{"formula": "Fe2B2O5 (iron pyroborate)", "sg": "P-1, triclinic", "xc": "optB88-vdW", "spin moment per Fe atom [Bohr magnetons]": 3.36}
{"formula": "D03 Fe3Ga", "sg": "Fm-3m, cubic", "xc": "HSE06+D3", "spin moment per Fe atom [Bohr magnetons]": 3.17, "lab value": "ordered moment = 1.7 μB (for Fe)"}